DFT results

PBEsol gives Fe₂BiAsO₆ [R3, #146] (nonmagnetic calculation) a density of states N(E) averaged over approximately EF ± 0.2 eV of 0.869 states/eV per atom and an E − EFM (reference started ferromagnetic) of 400.2 meV per Fe atom. PBE gives Ti₂NbMoN₄ [P3m1, #156] a density of states N(E) averaged over approximately EF ± 0.2 eV of 0.648 states/eV per atom. PBEsol gives AlB2-type niobium diboride (+2% [112̄0] uniaxial strain, lateral dimensions fixed) a density of states N(E) averaged over approximately EF ± 0.2 eV of 0.340 states/eV per atom, a Fermi velocity averaged over the Fermi surface of 8.058 10⁵ m/s, an unscreened plasma energy averaged over polarisation directions of 8.251 eV, an orientationally averaged ρλ figure of merit of 6.347 10⁻¹⁶ Ω m², a strain-induced change in total energy of 6.798 meV atom⁻¹ and an axial stress under uniaxial loading (tensile positive) of 11.63 GPa. r²SCAN+rVV10 predicts that Cu [Fm-3m] has a density of states N(E) averaged over approximately EF ± 0.2 eV of 0.284 states/eV per atom and a Fermi velocity averaged over the Fermi surface of 11.50 10⁵ m/s. PBE predicts that Ni2Si [I4/mmm] has a density of states N(E) averaged over approximately EF ± 0.2 eV of 0.407 states/eV per atom and a Fermi velocity averaged over the Fermi surface of 6.487 10⁵ m/s. r²SCAN gives AlB2-type hafnium diboride (at 7.5 GPa) a density of states N(E) averaged over approximately EF ± 0.2 eV of 0.093 states/eV per atom, an unscreened plasma energy averaged over polarisation directions of 4.908 eV, an unscreened plasma energy in the basal plane of 4.994 eV, a Drude plasma energy ħω_p along the c axis of 4.732 eV, an orientationally averaged ρλ figure of merit of 21.39 10⁻¹⁶ Ω m² and a basal-plane ρλ of 20.69 10⁻¹⁶ Ω m². PBEsol gives InAl₂N₂As [I4̄m2, #119] a density of states N(E) averaged over approximately EF ± 0.2 eV of 0.176 states/eV per atom, an isotropic shear modulus μ (Hill approximation) of 48.36 GPa, an isotropic Young's modulus in the Voigt–Reuss–Hill (VRH) scheme of 128.0 GPa, a C11 of 168.9 GPa, a C12 of 88.45 GPa and a C13 of 101.0 GPa. PBE gives iridium (shear strain of +4.5% between the [001] and [110] directions) a density of states N(E) averaged over approximately EF ± 0.2 eV of 0.973 states/eV per atom, a Fermi velocity averaged over the Fermi surface of 7.438 10⁵ m/s, an unscreened plasma energy averaged over polarisation directions of 10.39 eV, an orientationally averaged ρλ figure of merit of 3.730 10⁻¹⁶ Ω m², a strain-induced change in total energy of 23.96 meV atom⁻¹ and a τ of 11.77 GPa. As measured, Ir (Fm-3m) has a product of resistivity and mean free path of 3.8 10⁻¹⁶ Ω m² (film, 295 K, by Fuchs' model, Fuchs-Sondheimer fit of resistivity against thickness). LDA predicts that HfTaN₂ [P6̄m2, #187] (using the HfMoN₂ cell parameters) has a density of states N(E) averaged over approximately EF ± 0.2 eV of 0.283 states/eV per atom and a Fermi velocity averaged over the Fermi surface of 5.355 10⁵ m/s. PBEsol predicts that yttrium monoselenide [Fm3̄m, #225] (using the YS cell parameters) has a density of states N(E) averaged over approximately EF ± 0.2 eV of 0.417 states/eV per atom, a Fermi velocity averaged over the Fermi surface of 9.723 10⁵ m/s, an unscreened plasma energy averaged over polarisation directions of 7.218 eV and an orientationally averaged ρλ figure of merit of 9.534 10⁻¹⁶ Ω m². PBE predicts that LaIrSi₃ [I4mm, #107] (ε_biax = +1% in the (001) plane) has a density of states N(E) averaged over approximately EF ± 0.2 eV of 0.340 states/eV per atom, a strain-induced change in total energy of 2.440 meV atom⁻¹ and an average of the two in-plane principal stresses (tension taken as positive) of 2.102 GPa. PBEsol predicts that α-tin [Fd3̄m, #227] (at 1 GPa) has a density of states N(E) averaged over approximately EF ± 0.2 eV of 0.060 states/eV per atom. r²SCAN gives ZrTa₂C₃ [P3̄m1, #164] a density of states N(E) averaged over approximately EF ± 0.2 eV of 0.275 states/eV per atom. BLYP gives In₂NSb [R3m, #160] a density of states N(E) averaged over approximately EF ± 0.2 eV of 0.309 states/eV per atom. r²SCAN+rVV10 predicts that boron nitride [P6̄m2, #187] (starting model isostructural with WC) has a density of states N(E) averaged over approximately EF ± 0.2 eV of 0.207 states/eV per atom and a Fermi velocity averaged over the Fermi surface of 9.096 10⁵ m/s. PBEsol gives CrB-type yttrium monosilicide [Cmcm, #63] a density of states N(E) averaged over approximately EF ± 0.2 eV of 0.533 states/eV per atom, an unscreened plasma energy averaged over polarisation directions of 3.723 eV and an orientationally averaged ρλ figure of merit of 17.07 10⁻¹⁶ Ω m².